Simulation summary

When scandium sulfide (Sc2S) (P4/nmm) is calculated with r2SCAN (remark: metallic, and in good metals electrons carry most of the heat), the electronic heat conductivity λ_e at room temperature by the Wiedemann–Franz–Lorenz law is 11 W/m-K, the K/μ is 1.58, the longitudinal wave velocity is 6.67 km s⁻¹, the shear-wave speed c_s is 3.91 km s⁻¹, the average elastic wave velocity v_m is 4.34 km s⁻¹, the θ_D is 471 K and the κ_L,min is 1.1 W/m-K.

When the Gd-Al compound GdAl (Pbcm) is calculated with r2SCAN (remark: metallic, and in good metals electrons carry most of the heat), the κ_e at room temperature (Wiedemann–Franz, PBEsol) is 6.7 W/m-K, the K/μ is 1.49, the longitudinal wave velocity is 4.33 km s⁻¹, the shear-wave speed c_s is 2.58 km s⁻¹, the average elastic wave velocity v_m is 2.85 km s⁻¹, the θ_D is 294 K and the κ_L,min is 0.63 W/m-K.

When the Pr-Pt-Sn compound PrPtSn (Pnma) is calculated with r2SCAN (remark: metallic, and in good metals electrons carry most of the heat), the electronic heat conductivity λ_e at room temperature by the Wiedemann–Franz–Lorenz law is 14 W/m-K, the K/μ is 2.39, the longitudinal wave velocity is 3.93 km s⁻¹, the shear-wave speed c_s is 2.04 km s⁻¹, the average elastic wave velocity v_m is 2.28 km s⁻¹, the θ_D is 237 K and the κ_L,min is 0.54 W/m-K.

When Zr5TaN6 (C2/m) is calculated with r2SCAN (remark: metallic, and in good metals electrons carry most of the heat), the electronic heat conductivity λ_e at room temperature by the Wiedemann–Franz–Lorenz law is 27 W/m-K, the K/μ is 1.83, the longitudinal wave velocity is 7.51 km s⁻¹, the shear-wave speed c_s is 4.22 km s⁻¹, the average elastic wave velocity v_m is 4.70 km s⁻¹, the θ_D is 615 K and the κ_L,min is 1.7 W/m-K.

When the Lu-Pt-Sn compound LuPtSn (P-62m) is calculated with r2SCAN (remark: metallic, and in good metals electrons carry most of the heat), the electronic heat conductivity λ_e at room temperature by the Wiedemann–Franz–Lorenz law is 24 W/m-K, the K/μ is 2.05, the longitudinal wave velocity is 4.00 km s⁻¹, the shear-wave speed c_s is 2.18 km s⁻¹, the average elastic wave velocity v_m is 2.43 km s⁻¹, the θ_D is 263 K and the κ_L,min is 0.61 W/m-K.

We ran r2SCAN on Ti3GeN2 (P63/mmc) (remark: metallic, and in good metals electrons carry most of the heat) and found that its electronic heat conductivity λ_e at room temperature by the Wiedemann–Franz–Lorenz law is 17 W/m-K, its K/μ is 1.69, its longitudinal wave velocity is 8.04 km s⁻¹, its shear-wave speed c_s is 4.62 km s⁻¹, its average elastic wave velocity v_m is 5.13 km s⁻¹, its θ_D is 675 K and its κ_L,min is 1.9 W/m-K.

We ran r2SCAN on the Hf-Zr-Ag-Au compound HfZrAgAu (P4mm) (remark: metallic, and in good metals electrons carry most of the heat) and found that its electronic heat conductivity λ_e at room temperature by the Wiedemann–Franz–Lorenz law is 41 W/m-K, its K/μ is 2.28, its longitudinal wave velocity is 4.16 km s⁻¹, its shear-wave speed c_s is 2.19 km s⁻¹, its average elastic wave velocity v_m is 2.45 km s⁻¹, its θ_D is 271 K and its κ_L,min is 0.65 W/m-K.

We ran r2SCAN on AlB2 (P6/mmm) (at 300 K) (remark: metallic, and in good metals electrons carry most of the heat; the lattice part leaves out scattering by electrons, so may be too high) and found that its electronic heat conductivity λ_e at room temperature by the Wiedemann–Franz–Lorenz law is 180 W/m-K, its lattice thermal conductivity along the a axis is 38 W/m-K, its lattice thermal conductivity along the b axis is 38 W/m-K and its lattice thermal conductivity along the c axis is 23 W/m-K.

We ran r2SCAN on full-Heusler Rh2MnSn (remark: metallic, and in good metals electrons carry most of the heat) and found that its κ_e at room temperature (Wiedemann–Franz, PBEsol) is 52 W/m-K, its K/μ is 2.70, its longitudinal wave velocity is 5.20 km s⁻¹, its shear-wave speed c_s is 2.59 km s⁻¹, its average elastic wave velocity v_m is 2.91 km s⁻¹, its θ_D is 349 K and its κ_L,min is 0.94 W/m-K.

We ran r2SCAN on the Hf-Co-Al compound HfCoAl5 (P4/mmm) (remark: metallic, and in good metals electrons carry most of the heat) and found that its electronic heat conductivity λ_e at room temperature by the Wiedemann–Franz–Lorenz law is 72 W/m-K, its K/μ is 1.43, its longitudinal wave velocity is 6.53 km s⁻¹, its shear-wave speed c_s is 3.92 km s⁻¹, its average elastic wave velocity v_m is 4.34 km s⁻¹, its θ_D is 515 K and its κ_L,min is 1.3 W/m-K.

When BiSc3Te2 (Immm) is calculated with r2SCAN+rVV10 (remark: metallic, and in good metals electrons carry most of the heat), the κ_e at room temperature (Wiedemann–Franz, r2SCAN) is 18 W/m-K, the K/μ is 1.87, the longitudinal wave velocity is 4.25 km s⁻¹, the shear-wave speed c_s is 2.38 km s⁻¹, the average elastic wave velocity v_m is 2.64 km s⁻¹, the θ_D is 267 K and the κ_L,min is 0.58 W/m-K.

We ran r2SCAN on the Ti-Pt-Zn compound TiPtZn (Cmcm) (remark: metallic, and in good metals electrons carry most of the heat) and found that its electronic heat conductivity λ_e at room temperature by the Wiedemann–Franz–Lorenz law is 14 W/m-K, its K/μ is 3.21, its longitudinal wave velocity is 4.69 km s⁻¹, its shear-wave speed c_s is 2.20 km s⁻¹, its average elastic wave velocity v_m is 2.47 km s⁻¹, its θ_D is 296 K and its κ_L,min is 0.82 W/m-K.

When the W-Pd-Cu compound WPd3Cu2 (P4/mmm) is calculated with r2SCAN (remark: metallic, and in good metals electrons carry most of the heat), the electronic heat conductivity λ_e at room temperature by the Wiedemann–Franz–Lorenz law is 49 W/m-K, the K/μ is 2.56, the longitudinal wave velocity is 4.92 km s⁻¹, the shear-wave speed c_s is 2.49 km s⁻¹, the average elastic wave velocity v_m is 2.79 km s⁻¹, the θ_D is 346 K and the κ_L,min is 0.96 W/m-K.

We ran r2SCAN on calcium zinc silicide (CaZnSi) (P63/mmc) (remark: metallic, and in good metals electrons carry most of the heat) and found that its electronic heat conductivity λ_e at room temperature by the Wiedemann–Franz–Lorenz law is 9.2 W/m-K, its K/μ is 1.23, its longitudinal wave velocity is 5.98 km s⁻¹, its shear-wave speed c_s is 3.73 km s⁻¹, its average elastic wave velocity v_m is 4.11 km s⁻¹, its θ_D is 444 K and its κ_L,min is 0.98 W/m-K.

We ran r2SCAN on the La-Zn-In-Al compound La2Zn3InAl4 (P-4m2) (remark: metallic, and in good metals electrons carry most of the heat) and found that its electronic heat conductivity λ_e at room temperature by the Wiedemann–Franz–Lorenz law is 40 W/m-K, its K/μ is 1.46, its longitudinal wave velocity is 5.07 km s⁻¹, its shear-wave speed c_s is 3.03 km s⁻¹, its average elastic wave velocity v_m is 3.36 km s⁻¹, its θ_D is 364 K and its κ_L,min is 0.82 W/m-K.

We ran r2SCAN on lanthanum tantalum silicide (LaTaSi3) (P63/mmc) (remark: metallic, and in good metals electrons carry most of the heat) and found that its electronic heat conductivity λ_e at room temperature by the Wiedemann–Franz–Lorenz law is 15 W/m-K, its K/μ is 1.52, its longitudinal wave velocity is 5.84 km s⁻¹, its shear-wave speed c_s is 3.46 km s⁻¹, its average elastic wave velocity v_m is 3.83 km s⁻¹, its θ_D is 425 K and its κ_L,min is 0.98 W/m-K.

When calcium rhodium boride (CaRh3B2) (P6/mmm) is calculated with r2SCAN (remark: metallic, and in good metals electrons carry most of the heat), the electronic heat conductivity λ_e at room temperature by the Wiedemann–Franz–Lorenz law is 78 W/m-K, the K/μ is 1.85, the longitudinal wave velocity is 6.72 km s⁻¹, the shear-wave speed c_s is 3.77 km s⁻¹, the average elastic wave velocity v_m is 4.19 km s⁻¹, the θ_D is 531 K and the κ_L,min is 1.4 W/m-K.

When the Ta-W compound Ta3W2 (I4/mmm) is calculated with r2SCAN (remark: metallic, and in good metals electrons carry most of the heat), the electronic heat conductivity λ_e at room temperature by the Wiedemann–Franz–Lorenz law is 71 W/m-K, the K/μ is 3.74, the longitudinal wave velocity is 4.30 km s⁻¹, the shear-wave speed c_s is 1.91 km s⁻¹, the average elastic wave velocity v_m is 2.15 km s⁻¹, the θ_D is 249 K and the κ_L,min is 0.68 W/m-K. When Ta0.60W0.40 (alloy, A2 (bcc), Im-3m) is measured, the Debye temperature is 291 K (calorimetric, low-temperature limit).

We ran r2SCAN on the Co-In compound CoIn3 (P42/mnm) (at 300 kelvin) (remark: metallic, and in good metals electrons carry most of the heat; the lattice part leaves out scattering by electrons, so may be too high) and found that its electronic heat conductivity λ_e at room temperature by the Wiedemann–Franz–Lorenz law is 17 W/m-K, its κ_L is 1.8 W/m-K, its isotopically pure κ_ph is 1.8 W/m-K, its polycrystalline lattice thermal conductivity (100 nm grain size) is 1.3 W/m-K, its lattice thermal diffusivity α_L is 0.94 mm²/s, its constant-volume heat capacity is 1.95 MJ/(m³ K) and its heat-capacity-weighted anharmonic linewidth-to-frequency ratio in percent is 2.6.

When SrYAu2Zn2 (P-3m1) is calculated with r2SCAN (remark: metallic, and in good metals electrons carry most of the heat), the electronic heat conductivity λ_e at room temperature by the Wiedemann–Franz–Lorenz law is 32 W/m-K, the K/μ is 3.37, the longitudinal wave velocity is 3.28 km s⁻¹, the shear-wave speed c_s is 1.51 km s⁻¹, the average elastic wave velocity v_m is 1.70 km s⁻¹, the θ_D is 179 K and the κ_L,min is 0.44 W/m-K.

When zirconium copper phosphide (ZrCu2P2) (P-3m1) is calculated with r2SCAN (remark: metallic, and in good metals electrons carry most of the heat), the electronic heat conductivity λ_e at room temperature by the Wiedemann–Franz–Lorenz law is 33 W/m-K, the K/μ is 2.05, the longitudinal wave velocity is 6.13 km s⁻¹, the shear-wave speed c_s is 3.33 km s⁻¹, the average elastic wave velocity v_m is 3.72 km s⁻¹, the θ_D is 445 K and the κ_L,min is 1.1 W/m-K.

We ran r2SCAN on the Pt-Al-Sn compound PtAlSn (F-43m) (remark: metallic, and in good metals electrons carry most of the heat) and found that its electronic heat conductivity λ_e at room temperature by the Wiedemann–Franz–Lorenz law is 84 W/m-K, its K/μ is 3.50, its longitudinal wave velocity is 4.36 km s⁻¹, its shear-wave speed c_s is 1.98 km s⁻¹, its average elastic wave velocity v_m is 2.24 km s⁻¹, its θ_D is 247 K and its κ_L,min is 0.64 W/m-K.

We ran r2SCAN on NbAs (P-6m2) (remark: metallic, and in good metals electrons carry most of the heat) and found that its electronic heat conductivity λ_e at room temperature by the Wiedemann–Franz–Lorenz law is 28 W/m-K, its K/μ is 1.62, its longitudinal wave velocity is 6.23 km s⁻¹, its shear-wave speed c_s is 3.63 km s⁻¹, its average elastic wave velocity v_m is 4.02 km s⁻¹, its θ_D is 460 K and its κ_L,min is 1.1 W/m-K. In the lab, NbAs (Weyl semimetal phase, I41md) shows a Debye temperature of 450 K (single crystal, calorimetric, thermal relaxation calorimetry).

When SmPdSb2 (P4/nmm) is calculated with r2SCAN (remark: metallic, and in good metals electrons carry most of the heat), the electronic heat conductivity λ_e at room temperature by the Wiedemann–Franz–Lorenz law is 14 W/m-K, the K/μ is 2.31, the longitudinal wave velocity is 3.67 km s⁻¹, the shear-wave speed c_s is 1.92 km s⁻¹, the average elastic wave velocity v_m is 2.15 km s⁻¹, the θ_D is 221 K and the κ_L,min is 0.50 W/m-K.